{"formula": "tetragonal LaCa₁₄Ba", "sg": "P4/mmm", "xc": "r²SCAN", "largest spin magnetic moment in an atom-centered sphere [μ_B]": 0.83}
{"formula": "tetragonal Ga₂ZnMg", "sg": "P4/mmm", "xc": "r²SCAN", "small-sphere absorption in water over the 400–700 nm range [μm²/μm³]": 4.4, "small-sphere absorption in water over the 700–1350 nm range [μm²/μm³]": 1.5}
{"formula": "HfPd6Ga", "sg": "P4/mmm", "xc": "r²SCAN", "elastic stiffness C11 [GPa]": 241, "elastic stiffness C12 [GPa]": 161, "elastic stiffness C13 [GPa]": 151, "elastic stiffness C33 [GPa]": 236, "elastic stiffness C44 [GPa]": 95.8, "elastic stiffness C66 [GPa]": 91.9}
{"formula": "half-Heusler PbAuDy", "xc": "HSE", "net magnetization [μB/atom]": 1.65}
{"formula": "Ti", "sg": "P6/mmm", "case": "+0.5% uniaxial strain along [0001]", "xc": "GGA-PBEsol", "V/N [Å³/atom]": 16.5, "experiment": "unstrained Ti (P63/mmc): volume = 17.66 Å³/atom (diffraction)"}
{"formula": "orthorhombic C₆H₂Cl₄InN₂S₄", "sg": "Cmcm", "xc": "r2SCAN+rVV10", "hole effective mass along [100] [m_0]": 9.2, "c-axis hole effective mass [m_0]": 15, "m_h* (∥ b) [m_0]": 16}
{"formula": "amorphous ZnSnO (atomic ratio Zn:Sn:O = 20:20:60)", "case": "La_Sn center, mean over sites", "xc": "r²SCAN", "remark": "the same calculation in HSE06 failed its lab check; a learned potential made the glass", "ε(0/-1) − E_v [eV]": 0.18}
{"formula": "Cu2GeSSe2", "sg": "Cmc21", "xc": "GGA-PBEsol", "lowest optical phonon frequency at Γ (imaginary shown as negative) [cm-1]": 50.34, "average lattice thermal conductivity at room temperature [W/m·K]": 6.066, "average lattice thermal conductivity of the isotopically pure crystal at room temperature [W/m·K]": 6.141}
{"formula": "monoclinic AuNa₂F₆", "sg": "P2₁/c", "xc": "r²SCAN", "ΔE_hull [meV/atom]": 52, "cohesive energy (E_coh) [eV/atom]": 3.17, "density ρ [g/cm3]": 4.60, "SOC-corrected formation energy [eV/atom]": -1.988}
{"formula": "Tl2TeCl4Br2", "sg": "I4/mmm", "xc": "HSE", "formation energy [eV/atom]": -0.79}
{"formula": "orthorhombic ZnMgO₂", "sg": "Pmmn", "case": "at 8 GPa", "xc": "TASK", "theoretical energy band gap [eV]": 4.40, "experiment": "ZnMgO2 (alloy, P63mc): band gap = 4.5 eV (film)"}
{"formula": "monoclinic Ga₂O₃(100) covered by cubic NaBr(100)", "xc": "r2SCAN+rVV10 with HSE06 band edges", "valence-band offset (NaBr minus Ga₂O₃) [eV]": 0.882, "conduction-band offset (NaBr minus Ga₂O₃) [eV]": 2.05}
{"formula": "rhombohedral U₃PaNa₄N₈", "sg": "R3̄m", "xc": "r2SCAN shifted to the HSE06 gap", "long-wavelength refractive index": 2.38, "electronic dielectric constant": 5.65, "n at 589 nm": 2.48, "optical birefringence (λ → ∞)": 0.415, "birefringence Δn at 589 nm": 0.464, "direct absorption onset at α = 1 μm⁻¹ [eV]": 2.76}
{"formula": "GaSiO2N", "sg": "C2/m", "xc": "r²SCAN", "formation energy [eV/atom]": -1.85}
{"formula": "triclinic Nb₅FeO₁₄", "sg": "P1̄", "xc": "r²SCAN", "bulk modulus B [GPa]": 154}
{"formula": "CdI2-type NiO₂", "case": "+1.6% uniaxial strain along [1-100], other dimensions held", "xc": "HSE06+D3", "lowest optical phonon frequency at Γ (imaginary shown as negative) [cm-1]": 567.2}